DFT results

Within r2SCAN+rVV10, Ba6Zn6ZrS14 (I4/mcm) is found to have an rms atomic displacement of barium per Cartesian direction at 298 K of 0.109 Å, an rms atomic displacement of zinc per Cartesian direction at 298 K of 0.104 Å, an rms atomic displacement of zirconium per Cartesian direction at 298 K of 0.089 Å and an rms atomic displacement of sulfur per Cartesian direction at 298 K of 0.106 Å. Within DFT-r2SCAN, monoclinic scandia (Sc2O3) (C2/m) is found to have a volume per atom of 12.0 Å³ per atom. In experiments on Sc2O3 (Ia-3), the volume is 11.80 Å³/atom (diffraction). Within DFT-HSE06, alpha-AgI3O8 is found to have a computed bandgap of 3.73 eV. Within DFT-r2SCAN, CsWAsO6 (Ima2) is found to have an E(VB) − E(VB−1) of 0.15 eV. Within DFT-r2SCAN, trigonal MnCaSe2 (P3m1) is found to have a magnetization M of 0.00 μB/atom. hexagonal AgMg3Ca2 (P63/mmc) was studied in DFT-r2SCAN, where its B_0 equals 36 GPa. tetragonal Ac3O4At (P4/mmm) was studied in DFT-r2SCAN, where its E_hull equals 0.0 meV atom⁻¹, its density equals 8.36 g cm⁻³ and its ΔE_f with SOC equals -3.334 eV atom⁻¹. The (110) surface of Ti4NbBi4 (I4/m) (ending in Bi over Ti) was studied in DFT-r2SCAN, where its surface relaxation Δz of the outer Bi atoms (relative to the slab center, outward positive) equals -0.03 Å. Ti3MoCuNi (I4/mmm) (+1% biaxial strain in the (110) plane) was studied in DFT-r2SCAN, where its a-axis lattice constant equals 4.424 Å, its lattice parameter c equals 17.91 Å, its density equals 6.859 g cm⁻³, its avg. NN distance r_NN equals 2.639 Å, its minimum distance from Cu to its nearest neighbors equals 2.643 Å and its distance from Cu to its farthest first-shell neighbor equals 3.164 Å. I4/mmm TiH2(101) on Cmce Ba2PdF6(111) was studied in r2SCAN+rVV10 (remark: this method failed a lab check: work of separation), where its ideal work of separation equals 0.87 J/m^2. Within DFT-HSE06, an As_Se center in tetragonal In2TeSe4 (I4/m) is found to have a (+1/0) defect level above the top of the valence band of 0.38 eV, a (+1/0) defect level below the bottom of the conduction band of 1.67 eV, a (0/-1) defect level above the top of the valence band of 0.66 eV and a (0/-1) defect level below the bottom of the conduction band of 1.39 eV. Within DFT-r2SCAN, trigonal WAgSbO6 (P-31c) (temperature: 300 K) is found to have a Λ_median of heat-carrying phonons of 8.4 nm, a median group velocity of heat-carrying phonons of 2.2 km s⁻¹ and a median phonon lifetime (heat-carrying modes) of 5.4 ps. Within r2SCAN+U and PBEsol+U, Mo8O23 (P2/c) is found to have a static dielectric constant κ of 21.0. Within DFT-r2SCAN, a (10-12) slab of hexagonal lithium zinc phosphide (LiZnP) (P63/mmc) (remark: perhaps lowered by a distortion) is found to have a surface energy γ of 0.50 J/m^2. Within r2SCAN+U, monoclinic VZnF6 (C2/m) is found to have a Curie temperature (Tc) of 2.1 K, a MFA critical temperature T_c of 2.8 K, a Weiss temperature of 2.8 K, a spin-wave bandwidth of 2.5 meV, a stiffness constant D in the magnon dispersion E = Dq² of 5.9 meV Å² and an exchange stiffness A of 0.02 pJ/m. Within r2SCAN with spin–orbit coupling, electrons in Cs2SiS3 (C2/m) is found to have a (PF/τ)_max (300 K) of 6.1 ×10¹⁰ W/(m K² s), a (PF/τ)_max (600 K) of 12 ×10¹⁰ W/(m K² s) and a (PF/τ)_max (900 K) of 14 ×10¹⁰ W/(m K² s). rhombohedral SnGeO3 (R-3) was studied in DFT-r2SCAN, where its E(VB) − E(VB−1) equals 0.82 eV. Within r2SCAN+rVV10 with HSE06 band edges, F on Se's site in Nb2Se9 (P-1) (site 2i at 0.23 0.43 0.09, in the growth that favours it most) (remark: further charges may be stable) is found to have an energy of formation for net charge 0 with the electron chemical potential at the VBM of 0.77 eV and an energy of formation for net charge -1 with the electron chemical potential at the VBM of 1.37 eV. hexagonal Zr4GeC3 (P63/mmc) was studied in DFT-r2SCAN, where its lightness (L*) equals 75, its CIE a* equals 1, its CIELAB b* (+ yellow, − blue) equals 2 and its chroma C* equals 3. tetragonal IrRhFeV (I-4m2) was studied in DFT-r2SCAN, where its V_zz(Rh) equals 6.30 ×10²¹ V/m² and its asymmetry parameter of the electric field gradient at Rh equals 0.00. The Sr_Hf–Sc_Hf center in polar orthorhombic hafnia (Pca21) was studied in PBE0, where its (0/-1) defect level above the top of the valence band equals 1.20 eV and its (-1/-3) defect level above the top of the valence band equals 2.01 eV. The O 1s photoelectron line of monoclinic ordered Hg0.5Cd0.5O (C2/m) was studied in DFT-HSE06, where its BE relative to the VBM equals 526.99 eV. tetragonal GaFe6Ge (P4/mmm) was studied in DFT-r2SCAN, where its average volume of iron atoms by Bader partitioning equals 11.6 Å3, its average volume of gallium atoms by Bader partitioning equals 12.9 Å3 and its average volume of germanium atoms by Bader partitioning equals 14.5 Å3. tetragonal Bi5InSr2 (I4/mmm) was studied in r2SCAN+rVV10, where its barycentre of the filled part of the Bi 6p band referenced to the Fermi energy equals -2.48 eV. Ni2CuGe4 (R-3m) was studied in DFT-r2SCAN, where its volume per atom equals 14.8 Å³ per atom. rhombohedral RuLi4H6 (R-3c) was studied in r2SCAN with spin–orbit coupling, where its r2SCAN gap with SOC equals 2.75 eV. Within r2SCAN+rVV10 with HSE06 band edges, a Br_S center in orthorhombic AuAsS (Pca21) is found to have a number of unpaired electrons (q = +1) of 0.00, a number of unpaired electrons (q = 0) of 1 and a number of unpaired electrons (q = -1) of 0.00. trigonal Nb3Ge5 (P31) was studied in DFT-r2SCAN, where its magnetization M equals 0.00 μB/atom. Within SevenNet-0 (machine-learned potential), Pb2SnS3 (Amm2) is found to have an E_f of -0.49 eV atom⁻¹. rhombohedral Pu2BrCl4 (R-3m) was studied in DFT-HSE06, where its computed single-spin-channel band gap equals 5.96 eV. monoclinic Th2CeNa3Te6 (C2/m) was studied in r2SCAN+rVV10, where its per-atom electron population of the occupied Ce(5d) states equals 2.0, its per-atom electron population of the occupied Ce(4f) states equals 1.3, its barycentre of the filled part of the Ce 4f band referenced to the Fermi energy equals -0.79 eV, its per-atom electron population of the occupied Th(6d) states equals 2.6, its per-atom electron population of the occupied Th(5f) states equals 0.5 and its barycentre of the filled part of the Th 5f band referenced to the Fermi energy equals -2.74 eV. Within r2SCAN+rVV10, Ba2AlSe4 (P21/m) (remark: has imaginary modes) is found to have a frequency of the most unstable phonon mode of -155 cm^-1 and a maximum phonon wavenumber of 401 cm^-1.